When rhombohedral NiCoYLaSe6 [R3] is calculated with PBEsol, the compression modulus is 93 GPa. We ran r2SCAN+rVV10 with HSE06 band edges on an O_Se center in monoclinic Ba2P2Se6 [P21/c] (at (0.15, 0.2, 0.96) on a 4e lattice site) (remark: further charges may be stable) and found that its number of unpaired spins in charge state +1 is 1 and its number of unpaired spins in charge state 0 is 0.00. When rhombohedral Y7H2O7F5 [R3] is calculated with r2SCAN+U ΔSCF, scaled to measurement, the predicted lowest Ce³⁺ 4f → 5d excitation energy is 2.61 eV. When Rb2PdI2Br4 [I4/mmm] is calculated with r2SCAN+rVV10, the compression modulus is 19 GPa. When monoclinic Mn3OF5 [C2/m] is calculated with HSE06, the calculated E_gap is 0.00 eV. We ran r²SCAN on the 193Ir Mössbauer spectrum of Sr2Ir2Ga3 [C2/m] and found that its δ(Ir) relative to metallic Ir is 0.40 mm/s. We ran r²SCAN on MnFeIr [Imm2] and found that its heat of formation is -0.22 eV/atom. We ran r²SCAN on orthorhombic AgLa2Ca [Immm] and found that its La 5d orbital occupancy per atom is 2.6, its band center ε_5d − EF of occupied La states is -0.88 eV, its La 4f orbital occupancy per atom is 0.1, its band center ε_4f − EF of occupied La states is -0.67 eV, its Ag 4d orbital occupancy per atom is 9.8 and its band center ε_4d − EF of occupied Ag states is -4.95 eV. We ran r²SCAN on Ni in dilute solid solution in tetragonal Nb5Ge3 (remark: it replaces Ge) and found that its E_sol at the solubility limit is -0.30 eV and its volume change is -3.3 Å³ per solute atom. We ran r²SCAN on YRhF6 [R-3] (at 300 K) and found that its median mean free path of heat carriers is 16 nm, its κ-weighted median phonon speed is 2.5 km s⁻¹ and its median τ of heat-carrying phonons is 5.5 ps. We ran r2SCAN shifted to the HSE06 gap on hexagonal Ir2Cs3H9 [P63/mmc] and found that its photon energy at which the direct absorption coefficient reaches 1 μm⁻¹ is 3.62 eV, its calculated absorption onset relative to the band gap is 0.11 eV, its photon energy at which the direct absorption coefficient reaches 10 μm⁻¹ is 4.15 eV, its direct-transition absorption coefficient α(589 nm) is 0.00 per μm and its ideal solar cell efficiency for a 0.5 μm thick absorber with direct absorption only is 0.8 %. We ran r²SCAN on Ga5PAs2Sb2 [R3m] and found that its average volume per atom is 24.6 Å^3/atom. We ran r²SCAN on VMn5Ru6 [Cmmm] and found that its magnetic moment per atom is 1.40 μB/atom. When the (103) surface of CeCrN2 [Pnma] is calculated with PBEsol, the surface formation energy is 1.50 J m-2. When monoclinic Ni2Mg3Y4 [P2/m] is calculated with r²SCAN, the average Bader volume of Y is 20.4 Å3, the average Bader volume of Mg is 25.6 Å3 and the average Bader volume of Ni is 29.0 Å3. When CaLaIn4 [Imm2] is calculated with r²SCAN, the minimum optical phonon frequency ω_min at the Γ point (imaginary modes negative) is 34.11 1/cm. We ran DD-RSH-CAM on a Sn_In center in trigonal Mo3InLiO8 [P3m1] (remark: further charges may be stable) and found that its ε(+/0) − Ev is 2.43 eV and its Ec − ε(+/0) is 0.71 eV. When Li2AgAuHfS4 [I222] is calculated with mBJ, the harmonic average of the effective mass of holes over crystal directions is 0.962 m₀. We ran r2SCAN+rVV10 on C13H14Cl2SiZr [P-1] and found that its compression modulus is 13 GPa. When monoclinic Ni3AgCu2O6 [C2/m] is calculated with CHGNet 0.3.0 (machine-learned potential), the average volume per atom is 11.3 Å^3/atom. When trigonal Pb2GeSi5 [P3m1] is calculated with PET-OMat-S (machine-learned potential), the polycrystalline shear modulus in the Voigt-Reuss-Hill approximation is 31.08 GPa, the modulus of elasticity (Hill average) is 78.50 GPa, the C11 is 95.60 GPa, the C12 is 35.43 GPa, the C13 is 29.88 GPa and the C33 is 116.2 GPa. We ran r2SCAN+U on rhombohedral Mn3NiCu2O8 [R-3m] (remark: may be too low, without LO-TO splitting) and found that its upper limit of the phonon spectrum is 624 1/cm. We ran r2SCAN+U on orthorhombic CeClF2 [Cmcm] and found that its crystallographic density Dx is 4.85 g/cc. When orthorhombic Al5Cu2Mg [Immm] is calculated with r²SCAN, the average Bader volume of Mg is 6.4 Å3, the average Bader volume of Cu is 23.8 Å3 and the average Bader volume of Al is 13.9 Å3. When Zr [Fm-3m] is calculated with r²SCAN (remark: metallic, and in good metals electrons carry most of the heat), the ratio of bulk modulus to shear modulus is 2.69, the longitudinal acoustic velocity is 4.54 km s⁻¹, the shear sound velocity is 2.26 km s⁻¹, the average elastic wave velocity vm is 2.54 km s⁻¹, the ΘD is 265 K and the κL,min is 0.62 W/m·K. Experiment gives Zr (P63/mmc) a longitudinal speed of sound of 4.65 km/s (polycrystal, 293 K) and a mean speed of sound of 2.692 km/s (polycrystal, 298 K, Debye average of ultrasonic velocities). Experiment gives Zr (hexagonal) a Debye temperature of 290 K (approximate). Experiment gives Zr (hexagonal, P63/mmc) a transverse speed of sound of 2250 m/s (298 K). We ran r²SCAN on orthorhombic Ni2Y7Se2 [Imm2] (remark: metallic, and in good metals electrons carry most of the heat) and found that its ratio of bulk modulus to shear modulus is 1.94, its longitudinal acoustic velocity is 4.45 km s⁻¹, its shear sound velocity is 2.46 km s⁻¹, its average elastic wave velocity vm is 2.74 km s⁻¹, its ΘD is 280 K and its κL,min is 0.61 W/m·K. When hexagonal Ir2Rb3H9 [P63/mmc] is calculated with r²SCAN, the m*_DOS (electrons) is 2.8 m₀, the conduction-band effective DOS at room temperature is 1.1e+20 cm^-3, the ΔE to next CB is 0.24 eV, the hole eff. mass is 30 m₀, the density of states effective mass of holes is 13 m₀ and the NV (300 K) is 1.2e+21 cm^-3. When an Au_Ag^{×} center in rhombohedral Ag3AuBa8 [R-3m] (24-atom host supercell, chemical potentials taken from the elemental phases) is calculated with PBEsol, the formation energy is -1.16 eV. When orthorhombic PaPbTl2Cl8 [Pmmm] is calculated with r2SCAN+rVV10 shifted to the HSE06 gap, the refractive index n (λ → ∞) is 1.90, the electronic contribution to the dielectric constant is 3.61, the index of refraction at 589 nm is 1.94, the long-wavelength birefringence is 0.021, the birefringence Δn at 589 nm is 0.022 and the Vd is 33. When electrons in LuAuSi [P-6m2] is calculated with HSE06 + spin-orbit coupling, the thermopower at room temperature for a doping level of 1e+18 cm⁻³ is -9 uV/K, the thermopower at room temperature for a doping level of 1e+19 cm⁻³ is -9 uV/K, the thermopower at room temperature for a doping level of 1e+20 cm⁻³ is -11 uV/K and the thermopower at room temperature for a doping level of 1e+21 cm⁻³ is -17 uV/K. When triclinic Ag2PTeSe4 [P1] is calculated with r2SCAN+rVV10, the plasma energy is 1.94 eV, the RMS Fermi velocity is 5.65 ×10⁵ m/s, the λ × ρ0 is 78.0 ×10⁻¹⁶ Ω m², the minimum plasma frequency is 0.38 eV, the ħω_p (max) is 3.26 eV and the best-axis ρλ is 27.9 ×10⁻¹⁶ Ω m². We ran r2SCAN+rVV10 on chalcopyrite MgGeP2 (100) grown on chalcopyrite MgGeAs2 (100), coincidence cell 3 and found that its d_min across the interface is 2.42 Å.